With GFN1-xTB (tight binding), we obtain for wurtzite GaAs (P63mc) a lowest optical phonon at the zone centre (negative if imaginary) of 47.03 cm⁻¹.

Calculations on trigonal Ag2 Au1 Sb1 (P3m1, No. 156) with SevenNet-0 (machine-learned potential) (remark: doubtful: it relaxed to a cell whose proportions differ from the given one's by over 8%) yield a lowest optical phonon at the zone centre (negative if imaginary) of 33.10 cm⁻¹.

With r2SCAN, we obtain for tetragonal C2 Nb1 Ta1 (P4/nmm, No. 129) a lowest optical phonon at the zone centre (negative if imaginary) of 126.9 cm⁻¹.

With PET-OMat-S (machine-learned potential), we obtain for 2H-AlN (under 4 GPa pressure) a lowest optical phonon at the zone centre (negative if imaginary) of 229.5 cm⁻¹.

Calculations on zinc-blende ZnTe ((001)-plane biaxial strain: +1.6%, cell clamped out of plane) with PBE+D3(BJ) yield a lowest optical phonon at the zone centre (negative if imaginary) of 186.2 cm⁻¹.

With PBEsol, we obtain for trigonal C3 Nb2 Ti1 (P$\bar{3}$m1, No. 164) a lowest optical phonon at the zone centre (negative if imaginary) of 134.7 cm⁻¹, a resistivity from phonons at 300 K (in the basal plane) of 18.67 μΩ cm, a resistivity from phonons at 300 K (along c) of 17.23 μΩ cm, an electron-phonon coupling constant λ of 0.606 and an electrons' mean free path at 300 K of 5.219 nm.

Calculations on TaRuCN (P3m1) with PBEsol yield a lowest optical phonon at the zone centre (negative if imaginary) of 119.5 cm⁻¹.

Calculations on L10 CoNi (P4/mmm) with rev-vdW-DF2 yield a lowest optical phonon at the zone centre (negative if imaginary) of 194.6 cm⁻¹.

With PBEsol, we obtain for tetragonal O4 Rb1 Ti1 Y1 (I4mm, No. 107) a lowest optical phonon at the zone centre (negative if imaginary) of -131.2 cm⁻¹ and a mean electronic relative permittivity of 4.087.

Calculations on tetragonal Pb2 S2 Se1 Sn1 (I4/mmm, No. 139) (-0.75% (001) biaxial strain) with PBEsol yield a lowest optical phonon at the zone centre (negative if imaginary) of 36.89 cm⁻¹.

With PBEsol, we obtain for cubic Co1 V3 (Pm$\bar{3}$n, No. 223) a lowest optical phonon at the zone centre (negative if imaginary) of 169.0 cm⁻¹.

With PET-OMat-S (machine-learned potential), we obtain for trigonal C1 Hf2 N2 Nb1 (P3m1, No. 156) a lowest optical phonon at the zone centre (negative if imaginary) of 92.89 cm⁻¹.

With SevenNet-0 (machine-learned potential), we obtain for tetragonal Cu1 Rh1 Ta2 (I4/mmm, No. 139) a lowest optical phonon at the zone centre (negative if imaginary) of 54.97 cm⁻¹.

Calculations on tetragonal O2 Si1 (I4$_{1}$/amd, No. 141) with PBEsol yield a lowest optical phonon at the zone centre (negative if imaginary) of 337.3 cm⁻¹, a mean lattice thermal conductivity at 300 K of 84.89 W/(m K), a lattice thermal conductivity across the c axis at 300 K of 87.57 W/(m K), a lattice thermal conductivity along the c axis at 300 K of 79.52 W/(m K) and a mean lattice thermal conductivity at 300 K with a single isotope of each element of 86.03 W/(m K). As measured, O2 Si1 (P3121) has a thermal conductivity of 6.21 W/(m K) (single crystal, in the basal plane, 300 K, TPRC recommended value from compiled measurements). As measured, O2 Si1 (amorphous, fused silica) has a thermal conductivity of 1.4 W/(m K) (bulk). As measured, O2 Si1 (quartz, P3121) has a thermal conductivity of 10 W/(m K) (single crystal, along c, 300 K).

Calculations on cubic Ru1 Si1 W1 (F$\bar{4}$3m, No. 216) with PET-OMat-S (machine-learned potential) yield a lowest optical phonon at the zone centre (negative if imaginary) of 212.0 cm⁻¹.

Calculations on tetragonal Ni1 Ru1 Si2 (P4/mmm, No. 123) with PBEsol yield a lowest optical phonon at the zone centre (negative if imaginary) of 127.4 cm⁻¹.

Calculations on hexagonal S1 Ti1 (P$\bar{6}$m2, No. 187) with GFN1-xTB (tight binding) yield a lowest optical phonon at the zone centre (negative if imaginary) of 244.6 cm⁻¹.

With PBEsol, we obtain for hexagonal Cu2 In1 Sb1 (P$\bar{6}$m2, No. 187) a lowest optical phonon at the zone centre (negative if imaginary) of 111.6 cm⁻¹, a resistivity from phonons at 300 K (in the basal plane) of 6.252 μΩ cm, a resistivity from phonons at 300 K (along c) of 9.880 μΩ cm, an electron-phonon coupling constant λ of 0.298 and an electrons' mean free path at 300 K of 16.64 nm.

With PBEsol, we obtain for hexagonal C2 V1 W1 (P$\bar{6}$m2, No. 187) a lowest optical phonon at the zone centre (negative if imaginary) of 250.3 cm⁻¹, a resistivity from phonons at 300 K (in the basal plane) of 22.42 μΩ cm, a resistivity from phonons at 300 K (along c) of 6.642 μΩ cm, an electron-phonon coupling constant λ of 0.449 and an electrons' mean free path at 300 K of 7.511 nm.

Calculations on antiperovskite Sr$_{3}$NSb (Pm$\bar{3}$m, No. 221) (under 3 GPa pressure) with PBEsol yield a lowest optical phonon at the zone centre (negative if imaginary) of 78.79 cm⁻¹.

Calculations on fluorite-type LaH$_{2}$ (+1% (001) biaxial strain) with PBE yield a lowest optical phonon at the zone centre (negative if imaginary) of 788.8 cm⁻¹.

With r2SCAN, we obtain for AlB2-type YB$_{2}$ a lowest optical phonon at the zone centre (negative if imaginary) of 351.5 cm⁻¹.

With SevenNet-l3i5 (machine-learned potential), we obtain for trigonal Al2 C2 Mo3 Ti1 (P3m1, No. 156) a lowest optical phonon at the zone centre (negative if imaginary) of 56.53 cm⁻¹.

Calculations on trigonal C2 Si3 Sn3 (P3m1, No. 156) with PET-OMAD-S (machine-learned potential) yield a lowest optical phonon at the zone centre (negative if imaginary) of -308.7 cm⁻¹.